DFT results

wolframite-type GaO4Ta, under biaxial strain of -2.4% in the (001) plane | DFT-HSE06 | calculated VBM–CBM gap 5.18 eV; vs measured: unstrained GaO4Ta (P2/c): band gap 4.61 eV (powder, diffuse reflectance)
Ba2CeCu2S5 in C2/m | DFT-r2SCAN | bulk modulus K 54 GPa
N2O3Ti3 in Cmcm | DFT-r2SCAN | electron polaron coupling constant α 1.56 | electron polaron stabilization energy 142 meV | electron polaron mass 1.6 mₑ | hole Fröhlich coupling constant 1.26 | hole polaron stabilization energy 115 meV | polaronic hole mass 1.2 mₑ
Fe4Hf3V in P4/mmm | SevenNet-l3i5 (machine-learned potential) (remark: without LO-TO splitting) | highest-frequency Γ mode without LO–TO splitting 263 1/cm
BaCa4Pd5 in P4/mmm | DFT-r2SCAN | electronic density of states at the Fermi level N(E_F) 0.28 per eV per atom
BiO4Pa in I41/amd | DFT-r2SCAN | electron effective mass m* 4.20 mₑ
olivine-type CdLiO4P | DFT-r2SCAN | phosphorus electric field gradient (V_zz) -1.84 ×10²¹ V/m² | EFG asymmetry (P) 0.41
Cu2CrO4 in Fd-3m | r²SCAN+U | site-resolved magnetic moment (Cu) 0.58 μB | site-resolved magnetic moment (Cr) -1.50 μB | site-resolved magnetic moment (O) 0.19 μB
Ga3PtRu2 in Cmmm | DFT-r2SCAN | bulk modulus K 218 GPa
B2MnO6Sn2 in C2/m | r²SCAN+U+rVV10 | ω_max 1389 1/cm | zone-center wavenumber ν_LO of the highest longitudinal mode 1389 1/cm | phonon band center 456 1/cm | Debye temperature Θ_D based on the mean phonon frequency ⟨ω⟩ 875 K | maximum phonon gap 226 1/cm | phonon zero-point energy E_ZP 84.8 meV/atom
Al2MgY in P4/mmm | DFT-r2SCAN | stiffness matrix element C11 133 GPa | stiffness matrix element C12 21.2 GPa | stiffness matrix element C13 39.8 GPa | stiffness matrix element C33 137 GPa | stiffness matrix element C44 68.6 GPa | stiffness matrix element C66 63.0 GPa
Sr2Rh3Ir in R-3m, (10-11) surface, ending in half a plane of Rh over Sr | DFT-r2SCAN | direction-averaged surface stress (tensile positive) 2.0 N/m
non-crystalline CaMgSi2O6, Mg-site Cr (Cr_Mg), mean across sites | DFT-HSE06 (remark: this method failed its lab check; a learned potential made the glass; HSE06 spreads holes too much in silica) | transition level ε(2+/+) measured from the VBM 0.73 eV | transition level ε(2+/+) measured down from the CBM 5.01 eV | transition level ε(+/0) measured from the VBM 2.85 eV | transition level ε(+/0) measured down from the CBM 2.89 eV | transition level ε(0/−) measured from the VBM 5.22 eV | transition level ε(0/−) measured down from the CBM 0.51 eV
AgAu6Cu in P4/mmm | DFT-r2SCAN (remark: metallic, and in good metals electrons carry most of the heat) | Pugh's ratio B/G 6.37 | speed of longitudinal sound waves 3.26 km/s | shear wave velocity 1.17 km/s | mean acoustic wave velocity 1.33 km/s | characteristic Debye temperature Θ 155 K | glass limit of κ_lat 0.48 W/m-K
NbS2Cl2 in C2/m | r²SCAN+rVV10 | shear modulus of elasticity 18.7 GPa | modulus of elasticity 46.6 GPa | Poisson's ratio ν 0.25 | density 3.50 g cm⁻³ | bulk modulus 23.6 GPa | elastic anisotropy index Aᵁ 4.7; vs measured: density 3.45 g/cm³ (monoclinic, X-ray density)
CuScF5 in C2/c | DFT-r2SCAN | Cu-projected ⟨ω_ph⟩ 217 1/cm | Sc-projected ⟨ω_ph⟩ 301 1/cm | F-projected ⟨ω_ph⟩ 293 1/cm
AlBi2O6Ru in R-3 | PBEsol+SOC | electronic density of states near the Fermi level (within about 0.2 eV) 0.448 states/eV per atom | largest local magnetic moment (spin contribution) 0.676 μB | largest orbital moment magnitude on any atom 0.052 μB
As2KPb2Rb in P3m1 | r²SCAN+rVV10 | hull distance 0.0 meV/atom | cohesive energy 2.80 eV per atom | density 5.68 g cm⁻³ | E_form (SOC) -0.442 eV per atom
C32H28Cl2CuN4O2 in P-1 | r²SCAN+rVV10 | net magnetic moment μ 0.01 μB/atom
B2O10Pb4S in P21/c | rVV10 | E_form -1.78 eV per atom
C13H17NO in P21 | r²SCAN+rVV10 | valence-band hole effective mass at an angle of 16° to a 5.7 mₑ | hole effective mass at 16° from the normal to the ab plane 12 mₑ | b-axis hole mass m_h,b 20 mₑ
2H-Te2W | DFT (LDA) | min. optical phonon freq. at Γ (imag. as negative) 25.80 1/cm
Ti4ZnZr in P4/mmm | DFT-r2SCAN | ratio of absorption cross-section to particle volume for a small sphere suspended in water at wavelengths of 400 to 700 nm 15 μm²/μm³ | ratio of absorption cross-section to particle volume for a small sphere suspended in water at wavelengths of 700 to 1350 nm 4.4 μm²/μm³
Ni3PtS6 in R-3, R-3 atomic arrangement with 12% mixed pairs | DFT-HSE06 (remark: doubtful: it includes the strain energy of another functional's geometry) | E_form -0.25 eV per atom